BaB2C2 [I4/mcm]; r2SCAN (remark: without LO-TO splitting); highest zone-center phonon frequency 1222 cm⁻¹
ZrVC [P21/m]; HSE06 (remark: without LO-TO splitting); highest zone-center phonon frequency 684 cm⁻¹
CaRh2GaSi [I4mm]; PET-OMat-S (machine-learned potential) (remark: without LO-TO splitting); highest zone-center phonon frequency 359 cm⁻¹
C2INO [P-1], 4 GPa; rVV10 (remark: without LO-TO splitting); highest zone-center phonon frequency 2184 cm⁻¹
BaCaAu2P2 [P-3m1]; HSE06 (remark: without LO-TO splitting); highest zone-center phonon frequency 219 cm⁻¹
Cd2Sn2As3P [C2]; r²SCAN+rVV10 (remark: without LO-TO splitting); highest zone-center phonon frequency 325 cm⁻¹
ordered Si0.5Ge0.5 [Cm]; PBEsol (remark: without LO-TO splitting); highest zone-center phonon frequency 475 cm⁻¹ [experiment: Si0.5Ge0.5 (diamond-type random alloy, Fd-3m): highest zone-centre phonon 490 cm⁻¹ (film, 300 K, Raman scattering)]
Rb2LiNF6 [Fm-3m]; PBEsol (remark: without LO-TO splitting); highest zone-center phonon frequency 479 cm⁻¹
Ti5GeSb2 [I4/mcm]; r2SCAN (remark: without LO-TO splitting); highest zone-center phonon frequency 340 cm⁻¹
InI [Cmcm]; r²SCAN+rVV10 (remark: without LO-TO splitting); highest zone-center phonon frequency 89 cm⁻¹
CdI2-type zirconium diselenide; optB86b-vdW (remark: without LO-TO splitting); highest zone-center phonon frequency 245 cm⁻¹
carbon tetrabromide phase II, 6 GPa; rVV10 (remark: without LO-TO splitting); highest zone-center phonon frequency 625 cm⁻¹